DFT results

Calculations on tetragonal KLiSnN2 in P-4m2, no. 115 (+0.5% biaxial strain in the (100) plane) with PBEsol (remark: without LO-TO splitting) yield a highest optical phonon frequency at Γ of 553 cm-1. In experiments on Mg2Si (Fm-3m), the highest zone-centre phonon is 267 cm⁻¹ (at 300 K). Calculations on Mg2Si in Fm-3m with PBEsol (remark: without LO-TO splitting) yield a highest optical phonon frequency at Γ of 281 cm-1. With PBEsol, we obtain for RuSe2 in Pnnm (remark: without LO-TO splitting) a highest optical phonon frequency at Γ of 289 cm-1. With r²SCAN+rVV10, we obtain for monoclinic TiSiS4 in C2/m, no. 12 (remark: without LO-TO splitting) a highest optical phonon frequency at Γ of 572 cm-1. With PBEsol, we obtain for tetragonal TiSiC2 in P-4m2, no. 115 (remark: without LO-TO splitting) a highest optical phonon frequency at Γ of 760 cm-1. With PBEsol, we obtain for Ca2AcAsO6 in R3 (remark: without LO-TO splitting) a highest optical phonon frequency at Γ of 708 cm-1. With PBEsol, we obtain for rhombohedral InBP2 in R-3m, no. 166 (remark: without LO-TO splitting) a highest optical phonon frequency at Γ of 403 cm-1. With r2SCAN, we obtain for Na3TaO4 in C2/m (remark: without LO-TO splitting) a highest optical phonon frequency at Γ of 779 cm-1. In experiments on KBr (Fm-3m), the highest zone-centre phonon is 115 cm⁻¹ (film, far-infrared transmission). With PBEsol, we obtain for B1 potassium bromide (remark: without LO-TO splitting) a highest optical phonon frequency at Γ of 115 cm-1. With LDA, we obtain for gamma-TiAl in P4/mmm (at 4 GPa) (remark: without LO-TO splitting) a highest optical phonon frequency at Γ of 335 cm-1. Calculations on NbWAl6 in Cmmm with r2SCAN (remark: without LO-TO splitting) yield a highest optical phonon frequency at Γ of 407 cm-1. Calculations on fluorite-type purple plague (+1.6% biaxial strain in the (110) plane, other dimensions held) with EAM (force field) (remark: without LO-TO splitting) yield a highest optical phonon frequency at Γ of 186 cm-1. With EAM (force field), we obtain for C15 ZrMo2 in Fd-3m (remark: without LO-TO splitting) a highest optical phonon frequency at Γ of 312 cm-1. With PBEsol, we obtain for LiBPbO4 in I-4 (remark: without LO-TO splitting) a highest optical phonon frequency at Γ of 914 cm-1. With r2SCAN, we obtain for BaCr2O7 in C2/c (remark: without LO-TO splitting) a highest optical phonon frequency at Γ of 1048 cm-1. With PBEsol, we obtain for Cu2TlS2 in I4/mmm (remark: without LO-TO splitting) a highest optical phonon frequency at Γ of 296 cm-1. Calculations on rhombohedral InGaS2 in R3m, no. 160 with MACE-MPA-0+D3(BJ) (machine-learned potential) (remark: without LO-TO splitting) yield a highest optical phonon frequency at Γ of 322 cm-1. Calculations on trigonal SrMg2Sb2 in P-3m1, no. 164 (+1% biaxial strain in the (0001) plane) with PBEsol (remark: without LO-TO splitting) yield a highest optical phonon frequency at Γ of 237 cm-1. When KNbO3 (R3m) is measured, the highest zone-centre phonon is 600 cm⁻¹ (A1(TO) frequency). Calculations on rhombohedral perovskite potassium niobate with PBEsol (remark: without LO-TO splitting) yield a highest optical phonon frequency at Γ of 568 cm-1. With PBEsol, we obtain for tetragonal GaAlN2 in P4/mmm, no. 123 (-2% uniaxial strain along [001]) (remark: without LO-TO splitting) a highest optical phonon frequency at Γ of 684 cm-1. Calculations on Nb3TaN4 in P-6m2 with PBEsol (remark: without LO-TO splitting) yield a highest optical phonon frequency at Γ of 668 cm-1. With MACE-MPA-0 (machine-learned potential), we obtain for rocksalt lanthanum phosphide in Fm-3m, no. 225 (remark: without LO-TO splitting) a highest optical phonon frequency at Γ of 158 cm-1. With PET-OMAD-S (machine-learned potential), we obtain for γ-CuTi-type TiAg (remark: without LO-TO splitting) a highest optical phonon frequency at Γ of 287 cm-1. With PBEsol, we obtain for L12 LaPd3 in Pm-3m (-1.2% biaxial strain in the (001) plane) (remark: without LO-TO splitting) a highest optical phonon frequency at Γ of 165 cm-1. Measurements on CsI (Pm-3m) find a highest zone-centre phonon of 63.7 cm⁻¹ (give or take 1.7). With LDA, we obtain for NaCl-type cesium iodide (remark: without LO-TO splitting) a highest optical phonon frequency at Γ of 72 cm-1. In experiments on CuAlO2 (delafossite, R-3m) at ambient pressure, the highest zone-centre phonon is 767 cm⁻¹ (powder, Raman spectroscopy). Calculations on 3R-copper aluminum oxide (at 6 GPa) with PBEsol (remark: without LO-TO splitting) yield a highest optical phonon frequency at Γ of 781 cm-1. Calculations on WSiAs in P4/nmm with PET-MAD-S 1.6 (machine-learned potential) (remark: without LO-TO splitting) yield a highest optical phonon frequency at Γ of 480 cm-1. With PBEsol, we obtain for rhombohedral ZrTaSi2 in R-3m, no. 166 (remark: without LO-TO splitting) a highest optical phonon frequency at Γ of 372 cm-1. With r2SCAN, we obtain for tetragonal Pb2PaO4Cl in P4/mmm, no. 123 (remark: without LO-TO splitting) a highest optical phonon frequency at Γ of 582 cm-1. In the lab, unstrained BAs (zinc blende, F-43m) shows a highest zone-centre phonon of 698 cm⁻¹ (single crystal, 294 K, Raman spectroscopy). With PBEsol, we obtain for cubic boron arsenide in F-43m, no. 216 (-0.75% uniaxial strain along [110]) (remark: without LO-TO splitting) a highest optical phonon frequency at Γ of 699 cm-1. Measurements on KZnF3 (Pm-3m) find a highest zone-centre phonon of 408.1 cm⁻¹ (single crystal, infrared reflectivity at room temperature). Calculations on perovskite KZnF3 in Pm-3m with PBEsol (remark: without LO-TO splitting) yield a highest optical phonon frequency at Γ of 422 cm-1. With MACE-MPA-0 (machine-learned potential), we obtain for LiNiBC in P4/nmm (remark: without LO-TO splitting) a highest optical phonon frequency at Γ of 1070 cm-1.